DFT results

1. Au2InGa2Sn [Fmm2]: r²SCAN+rVV10 volume 20.1 Å³ per atom
2. Sc₂Mo [I4/mmm, tetragonal]: DFT (r2SCAN) volume 20.9 Å³ per atom
3. AlB2-type TiB₂, under biaxial strain of -1% in the (0001) plane: PET-OMat-S (machine-learned potential) volume 8.4 Å³ per atom [experiment: unstrained TiB2 (P6/mmm): volume = 8.59 Å³/atom (diffraction)]
4. RbAlSiS₄ [I4̄, tetragonal]: DFT (r2SCAN) volume 27.4 Å³ per atom
5. CoVO₃ [P1̄, triclinic]: r²SCAN+U volume 10.1 Å³ per atom
6. AuGa₂ [Fm3̄m, cubic], +1.5% strain applied along the [001] axis: DFT (PBE) volume 19.9 Å³ per atom [experiment: unstrained AuGa2 (Fm-3m): volume = 18.57 Å³/atom (diffraction)]
7. Cs2NaBiCl6 [Fm-3m]: HSEsol volume 31.6 Å³ per atom [experiment: volume = 31.87 Å³/atom (298 K, diffraction)]
8. KAgCrO₄ [Imma, orthorhombic]: r²SCAN+U volume 15.7 Å³ per atom
9. HgAl₂S₄ [I4̄, tetragonal]: DFT (PBEsol) volume 22.1 Å³ per atom [experiment: volume = 22.07 Å³/atom (diffraction)]
10. ZrScN₂ [P4/mmm, tetragonal], periodic 1/1 multilayer: DFT (PBEsol) volume 11.4 Å³ per atom
11. Y2MgZn3 [R-3m]: DFT (r2SCAN) volume 20.3 Å³ per atom
12. Rh [Fm-3m]: DFT (PBE) volume 14.0 Å³ per atom [experiment: volume = 13.75 Å³/atom (diffraction)]
13. YAsTe [I4/mmm, tetragonal]: r²SCAN+rVV10 volume 24.9 Å³ per atom
14. TiSiC₂ [P4̄m2, tetragonal], under biaxial strain of -0.8% in the (110) plane: PET-MAD-S 1.6 (machine-learned potential) volume 11.6 Å³ per atom
15. AlB2-type LuB₂: DFT (PBE) volume 11.1 Å³ per atom [experiment: volume = 11.26 Å³/atom (diffraction)]
16. K3Mn2P2F [I4/mmm]: DFT (r2SCAN) volume 22.8 Å³ per atom
17. FePSe [P2₁/c, monoclinic]: r²SCAN+rVV10 volume 14.4 Å³ per atom
18. Ba2RhCuAs2 [Pmmn]: DFT (r2SCAN) volume 25.2 Å³ per atom
19. PbI₂ [P4/nmm, tetragonal]: rev-vdW-DF2 volume 38.4 Å³ per atom [experiment: PbI2 (R-3m): volume = 41.84 Å³/atom (diffraction)]
20. Cs₂Te₅ [C2/m, monoclinic]: r²SCAN+rVV10 volume 41.6 Å³ per atom
21. rock-salt TaC: DFT (PBEsol) volume 11.0 Å³ per atom [experiment: volume = 11.04 Å³/atom (diffraction)]
22. Ca5In2Sb6 [Pbam]: DFT (r2SCAN) volume 30.8 Å³ per atom
23. 1T-SnS₂: HSE06+D3 volume 21.8 Å³ per atom
24. GdPd7 [Fm-3m]: DFT (r2SCAN) volume 16.1 Å³ per atom
25. cristobalite-like BPO₄: MACE-MPA-0 (machine-learned potential) volume 11.1 Å³ per atom [experiment: volume = 10.38 Å³/atom (diffraction)]
26. rock-salt RbH [Fm-3m]: DFT-LDA volume 24.2 Å³ per atom [experiment: volume = 27.50 Å³/atom (diffraction)]
27. zinc-blende InP, under biaxial strain of +3% in the (001) plane: DFT (r2SCAN) volume 26.4 Å³ per atom [experiment: unstrained InP (F-43m): volume = 25.03 Å³/atom (diffraction)]
28. rutile PtO₂: DFT (PBEsol) volume 10.9 Å³ per atom
29. TaHS [P3̄m1, trigonal]: DFT (r2SCAN) volume 14.0 Å³ per atom
30. TaC₂ [P6/mmm, hexagonal]: SCAN volume 9.1 Å³ per atom
31. Na₄OsO₅ [I4/m, tetragonal]: DFT (r2SCAN) volume 11.9 Å³ per atom
32. Er₃Cu₃Sb₄ [I4̄3d, cubic]: DFT (r2SCAN) volume 21.4 Å³ per atom